First-principles data

Crystal; Symmetry; Method; Remark; Result; experimental value
Rb2C6O4Br2·2H2O; P21/c; r²SCAN+rVV10; -; "convex hull distance ΔE_hull 250 meV/atom; cohesive energy Ec 4.75 eV/atom; volumetric mass density 3.05 g/cm^3"; -
Np2OBr8; Immm; r²SCAN+rVV10; -; "convex hull distance ΔE_hull 111 meV/atom; cohesive energy Ec 3.72 eV/atom; volumetric mass density 4.72 g/cm^3; spin-orbit-corrected formation energy per atom -1.507 eV/atom"; -
K-In-Bi compound K6InBi3; P-1; r²SCAN+rVV10; -; "convex hull distance ΔE_hull 0.0 meV/atom; cohesive energy Ec 2.09 eV/atom; volumetric mass density 3.85 g/cm^3; spin-orbit-corrected formation energy per atom -0.508 eV/atom"; -
KTi2Cl7; P21/m; r²SCAN+U+rVV10; -; "convex hull distance ΔE_hull 2 meV/atom; volumetric mass density 2.55 g/cm^3"; -
Mn5(HPO4)2(PO4)2·4H2O; C2/c; r²SCAN+U; -; "convex hull distance ΔE_hull 0.0 meV/atom; volumetric mass density 3.19 g/cm^3"; density = 3.185 g/cm³ (hureaulite, single crystal, natural mineral, yellow crystals, specific gravity)
SrBiPuO6 (strontium bismuth plutonium oxide); P-31c; r²SCAN+U; -; "convex hull distance ΔE_hull 130 meV/atom; volumetric mass density 7.10 g/cm^3"; -
Nb-Ir-Cu-Ga compound NbIrCuGa; F-43m; r2SCAN meta-GGA; -; "convex hull distance ΔE_hull 85 meV/atom; cohesive energy Ec 5.46 eV/atom; volumetric mass density 11.88 g/cm^3; spin-orbit-corrected formation energy per atom -0.388 eV/atom"; -
CrP5O15; Pc; r²SCAN+U+rVV10; -; "convex hull distance ΔE_hull 121 meV/atom; volumetric mass density 2.66 g/cm^3"; -
Li2Cr(CO3)(PO4); P21; r²SCAN+U; -; "convex hull distance ΔE_hull 27 meV/atom; volumetric mass density 2.86 g/cm^3"; -
Tl2SrCdCl6 (thallium strontium cadmium chloride); R-3; r²SCAN+rVV10; -; "convex hull distance ΔE_hull 54 meV/atom; cohesive energy Ec 3.35 eV/atom; volumetric mass density 4.61 g/cm^3; spin-orbit-corrected formation energy per atom -1.724 eV/atom"; -
Rb2HoBiSe4; P2/m; r²SCAN+rVV10; 4f levels left out; "convex hull distance ΔE_hull 1 meV/atom; volumetric mass density 5.82 g/cm^3; spin-orbit-corrected formation energy per atom -1.441 eV/atom"; -
Ta2SiTe4; P21/c; r²SCAN+rVV10; -; "convex hull distance ΔE_hull 0.0 meV/atom; cohesive energy Ec 4.95 eV/atom; volumetric mass density 8.30 g/cm^3; spin-orbit-corrected formation energy per atom -0.440 eV/atom"; -
LaMoN3 (lanthanum molybdenum nitride); P21/m; r2SCAN meta-GGA; -; "convex hull distance ΔE_hull 31 meV/atom; cohesive energy Ec 5.86 eV/atom; volumetric mass density 5.45 g/cm^3"; -
Fr4ZrSe4 (francium zirconium selenide); I-42m; r²SCAN+rVV10; -; "convex hull distance ΔE_hull 4 meV/atom; volumetric mass density 5.46 g/cm^3; spin-orbit-corrected formation energy per atom -1.477 eV/atom"; -
Cs2PtI2Br4; I4/mmm; r²SCAN+rVV10; -; "convex hull distance ΔE_hull 5 meV/atom; cohesive energy Ec 2.98 eV/atom; volumetric mass density 5.38 g/cm^3; spin-orbit-corrected formation energy per atom -1.135 eV/atom"; -
Tl3HgNp3S8 (thallium mercury neptunium sulfide); P-1; r²SCAN+rVV10; -; "convex hull distance ΔE_hull 90 meV/atom; cohesive energy Ec 4.35 eV/atom; volumetric mass density 7.17 g/cm^3; spin-orbit-corrected formation energy per atom -1.157 eV/atom"; -
C6H12N2O2S; P-1; r²SCAN+rVV10; -; "convex hull distance ΔE_hull 117 meV/atom; cohesive energy Ec 4.37 eV/atom; volumetric mass density 1.54 g/cm^3"; -
KSb (potassium antimonide); P21/c; r²SCAN+rVV10; -; "convex hull distance ΔE_hull 0.0 meV/atom; cohesive energy Ec 2.43 eV/atom; volumetric mass density 3.56 g/cm^3; spin-orbit-corrected formation energy per atom -0.570 eV/atom"; density = 3.52 g/cm³ (X-ray), formation enthalpy = -83 kJ/mol (298 K, thermochemical tables)
LiErF4; I41/a; r2SCAN meta-GGA; 4f levels left out; "convex hull distance ΔE_hull 0.0 meV/atom; volumetric mass density 6.01 g/cm^3"; density = 5.86 g/cm³ (scheelite, from lattice constants)
silver(I) disulfate; P-1; r2SCAN meta-GGA; -; "convex hull distance ΔE_hull 0.0 meV/atom; cohesive energy Ec 3.95 eV/atom; volumetric mass density 4.56 g/cm^3"; -
RbV3O6(SeO3)2; P63; r2SCAN meta-GGA; -; "convex hull distance ΔE_hull 0.0 meV/atom; cohesive energy Ec 4.94 eV/atom; volumetric mass density 3.88 g/cm^3"; -
FeCl2F2; Cmmm; r²SCAN+U+rVV10; -; "convex hull distance ΔE_hull 196 meV/atom; volumetric mass density 3.02 g/cm^3"; -
MnTa3(PO4)6; P1; r²SCAN+U; -; "convex hull distance ΔE_hull 0.0 meV/atom; volumetric mass density 4.07 g/cm^3; spin-orbit-corrected formation energy per atom -2.718 eV/atom"; -
Li4MnRhO6; C2; r²SCAN+U; -; "convex hull distance ΔE_hull 12 meV/atom; volumetric mass density 4.53 g/cm^3"; -
CaGaAlS4 (calcium gallium aluminum sulfide); Cmcm; r2SCAN meta-GGA; -; "convex hull distance ΔE_hull 54 meV/atom; cohesive energy Ec 4.33 eV/atom; volumetric mass density 2.76 g/cm^3"; -
RbTl(SeO4)2; R-3; r2SCAN meta-GGA; -; "convex hull distance ΔE_hull 0.0 meV/atom; cohesive energy Ec 3.52 eV/atom; volumetric mass density 4.89 g/cm^3; spin-orbit-corrected formation energy per atom -0.961 eV/atom"; -
CuCrAsO6; P42nm; r²SCAN+U; -; "convex hull distance ΔE_hull 96 meV/atom; volumetric mass density 5.64 g/cm^3"; -
CaCuPtO4; Imma; r²SCAN+U; -; "convex hull distance ΔE_hull 75 meV/atom; volumetric mass density 6.79 g/cm^3; spin-orbit-corrected formation energy per atom -1.515 eV/atom"; -
BaCuCmO2(BO3); P4bm; r²SCAN+U; -; "convex hull distance ΔE_hull 0.0 meV/atom; volumetric mass density 7.88 g/cm^3; total magnetic moment 0.00 μB per formula unit; spin-orbit-corrected formation energy per atom -2.730 eV/atom"; -
Li3AgAt4; I-42m; r²SCAN+rVV10; -; "convex hull distance ΔE_hull 26 meV/atom; volumetric mass density 5.62 g/cm^3; spin-orbit-corrected formation energy per atom -0.757 eV/atom"; -
Ra3Sc2AmO9 (radium scandium americium oxide); P-3m1; r2SCAN meta-GGA; -; "convex hull distance ΔE_hull 0.0 meV/atom; cohesive energy Ec 5.81 eV/atom; volumetric mass density 8.35 g/cm^3; spin-orbit-corrected formation energy per atom -3.175 eV/atom"; -
RbNaNpF6; P-31c; r²SCAN+U; -; "convex hull distance ΔE_hull 60 meV/atom; volumetric mass density 4.15 g/cm^3"; -